Compound, Space group, Case, Method, Remark, Result, experiment
La2Co2AlSi, P4mm, -, MACE-MPA-0 (machine-learned potential), -, lowest zone-center optical phonon frequency (negative if imaginary) 74.69 cm-1, -
SrPt₂GaGe, P4/nmm, -, r²SCAN, -, absorption cross section per unit volume of a small sphere in water from 400 to 700 nm 29 μm²/μm³; absorption cross section per unit volume of a small sphere in water from 700 to 1350 nm 5.7 μm²/μm³, -
YNi2In4, I4/mmm, -, HSE06, -, lowest zone-center optical phonon frequency (negative if imaginary) 26.79 cm-1, -
Mg2Rh2B, Cmmm, -, r²SCAN, -, Bader volume averaged over Mg sites 5.9 Å³; Bader volume averaged over Rh sites 25.0 Å³; Bader volume averaged over B sites 9.5 Å³, -
Mg₂RuGe₂, C2/m, -, r²SCAN, -, imaginary dielectric function ε2 (interband only) at 0.5 eV 59; imaginary dielectric function ε2 (interband only) at 0.75 eV 37; imaginary dielectric function ε2 (interband only) at 1 eV 27; imaginary dielectric function ε2 (interband only) at 1.25 eV 21; imaginary dielectric function ε2 (interband only) at 1.5 eV 18; imaginary dielectric function ε2 (interband only) at 2 eV 15, -
Zr₃Al₄C₆, R3̄m, -, r²SCAN, -, percentage change in lattice constant a for a volume change of 1% 0.32; percent expansion of the c axis for 1% volume expansion 0.35, -
MgHfPd, P4/nmm, -, r²SCAN+SOC, doubtful: it includes the strain energy of another functional's geometry, heat of formation -0.5 eV per atom, -
Sc₂O, Fddd, -, HSE12, -, electronic DOS in a window of about ±0.4 eV centered on the Fermi energy 0.292 states/eV per atom, -
titanium diphosphate, C2/c, -, HSE06, -, computed Eg (direct) 4.63 eV; computed energy gap including spin-orbit interaction 4.59 eV, -
TiPd4Zn2Ga, P4/mmm, -, r²SCAN, -, Ti-3d N(EF) per eV per Ti atom 1.39; Pd-4d N(EF) per eV per Pd atom 0.22; Zn-3d N(EF) per eV per Zn atom 0.007; Ga-4s N(EF) per eV per Ga atom 0.071; Ga-4p N(EF) per eV per Ga atom 0.36, -
Mg₂Pd₂Ga(101) surface, Immm, -, r²SCAN, -, surface formation energy 1.1 J/m², -
Mg₅Zn(110) surface, P4/mmm, 8.9 Å thick film, r²SCAN, -, WF 3.8 eV, -
Nb₃Co₃Ir₂, Pmmm, -, r²SCAN, -, Nb-4d N(EF) per eV per Nb atom 0.66; Co-3d N(EF) per eV per Co atom 0.69; Ir-5d N(EF) per eV per Ir atom 0.42, -
Cu₃Co₃Te₂O₁₆, P1, -, r²SCAN+U, -, electron effective mass along a direction 4° from [110] 1.0 m₀; electron effective mass along a direction 3° from [11̄0] 5.7 m₀, -
ScHf₃Pd₄, Pm, -, r²SCAN, "metallic, and in good metals electrons carry most of the heat", K/G 4.65; vl 4.05 km s⁻¹; transverse sound velocity 1.66 km s⁻¹; average speed of sound 1.87 km s⁻¹; Debye temperature (ΘD) 211 K; theoretical minimum κL 0.58 W/m-K, -
MgMnP2O7, C2, -, r²SCAN+U, -, average Bader charge of Mg 1.79 e; average Bader charge of Mn 1.61 e; average Bader charge of P 3.90 e; average Bader charge of O -1.60 e, -
Sr₂AuZn₄Al₃, P4̄m2, -, r²SCAN, -, elastic constant C11 103 GPa; elastic constant C12 17.9 GPa; elastic constant C13 55.2 GPa; elastic constant C33 89.2 GPa; elastic constant C44 23.5 GPa; elastic constant C66 22.1 GPa, -
SrYRu₂Ge₂, P4mm, -, PBEsol, -, lowest zone-center optical phonon frequency (negative if imaginary) 107.5 cm-1; ab-plane electron-phonon resistivity at room temperature 94.47 uOhm cm; phonon-limited resistivity along the c axis at room temperature 72.31 uOhm cm; λ 0.444; electron mean free path (EMFP) at room temperature 2.614 nm, -
RhPCl2, P3m1, -, r²SCAN+rVV10, -, energy above the convex hull 0.0 meV per atom; cohesion energy 3.98 eV per atom; crystal density 4.32 g/cm^3, -
C₃H₃IO₂, Cmce, P = 1 GPa, rVV10, -, mean atomic volume 12 Å³ per atom, "C3H3IO2 (Cmce) at ambient pressure: volume 13.97 Å³/atom (213 K, diffraction)"
RbCoH3, P63/mmc, -, r²SCAN, -, Vzz(H) -0.58 ×10²¹ V/m²; H quadrupolar asymmetry parameter ηQ 0.35; H quadrupolar coupling constant CQ (absolute value) 0.040 MHz; max. NQR freq. (H) 0.034 MHz, -
Ba₂YTaS₆, Fm3̄m, -, r²SCAN+rVV10, -, heat of formation -2.0 eV per atom, -
TiGe, P6₃/mmc, -, vdW-DF-C09, -, lowest zone-center optical phonon frequency (negative if imaginary) 168.9 cm-1, -
amorphous Ta74Ti26 oxide, -, -, r²SCAN+rVV10, a learned potential made the glass, volumetric mass density 6.85 g/cm^3, -